titanium germanide (Ti5Ge3) in I4/mcm by PBEsol -> bulk modulus 144 GPa
hafnium telluride (Hf2Te3) in R-3 by r2SCAN+rVV10 -> bulk modulus 62 GPa
LuHOSe in P21/m by PBEsol -> bulk modulus 71 GPa
barium yttrium niobium oxide (Ba2YNbO6) in Fm-3m by r2SCAN -> bulk modulus 148 GPa
Y2NS in R-3m by r2SCAN -> bulk modulus 126 GPa
chromium silicide (Cr3Si4) in I4/mmm by r2SCAN -> bulk modulus 222 GPa
intermetallic SmNi4Sn2 in I4/mcm by r2SCAN -> bulk modulus 136 GPa
Ca2FeO4 in Cmce by r2SCAN -> bulk modulus 136 GPa
In5Ga3Sb8 in R3m by PET-OMAD-S (machine-learned potential) -> bulk modulus 44 GPa
thallium yttrium indium bromide (TlYIn2Br6) in R3 by r2SCAN+rVV10 -> bulk modulus 12 GPa
otavite (CdCO3) by PBE0 -> bulk modulus 101 GPa [experiment: bulk modulus = 97 GPa (calcite structure, powder, 300 K, high-pressure energy-dispersive XRD)]
ScCoGa5 in P4/mmm by r2SCAN -> bulk modulus 105 GPa
rhodium bismuth sulfide (Rh3Bi2S2) in R-3m by r2SCAN -> bulk modulus 105 GPa
Bi3SbO4F4 in Cm by SevenNet-0+D3(BJ) (machine-learned potential) -> bulk modulus 49 GPa
Pd2Te in Cmc21 by r2SCAN -> bulk modulus 119 GPa
strontium silver selenide (SrAg2Se2) in I4/mmm by PET-OMAD-S+D3(BJ) (machine-learned potential) -> bulk modulus 59 GPa
SrPbSO6 in P312 by PET-MAD-S 1.6 (machine-learned potential) -> bulk modulus 104 GPa
strontium manganese titanium oxide (Sr2MnTiO6) in Fm-3m by r2SCAN+U -> bulk modulus 189 GPa
paracostibite CoSbS by r2SCAN -> bulk modulus 116 GPa
bismuthinite (Bi2S3) in Pnma by PBE+D3, under hydrostatic pressure -> bulk modulus 40 GPa [experiment: bulk modulus = 36.6 GPa]
lithium nickel vanadium oxide (LiNiVO4) in P4122 by r2SCAN+rVV10 -> bulk modulus 142 GPa
intermetallic BaGa3Al4 in P4/mmm by PET-OMat-S (machine-learned potential) -> bulk modulus 54 GPa
strontium technetium oxide (Sr2TcO4) in I4/mmm by r2SCAN -> bulk modulus 142 GPa
intermetallic Tb2Tl in Pmmn by r2SCAN -> bulk modulus 58 GPa